Simulation summary

[DFT (PBE)] fcc lanthanum metal (La) (Fm-3m, cubic): constant-pressure heat capacity at 300 K = 26.09 J/(mol K), third-law entropy at 298.15 K = 58.45 J/(mol K); vs measured: La (III): standard entropy = 13.7 cal/(mol K) (298 K); La (P63/mmc): heat capacity = 27.1 J/(mol K) (298.15 K, evaluated compilation)